Calculated properties

orthorhombic CrVO4 by r²SCAN+U => volume 12 Å³/atom; vs lab value: volume = 11.38 Å³/atom (diffraction)
InAl6P6As (space group R3m, #160) by DFT-r2SCAN => volume 22 Å³/atom
HfZrBr8 (space group P2) by DFT-r2SCAN => volume 35 Å³/atom
Ca2Au6In (space group Fm-3m) by PET-MAD-S 1.6 (machine-learned potential) => volume 23 Å³/atom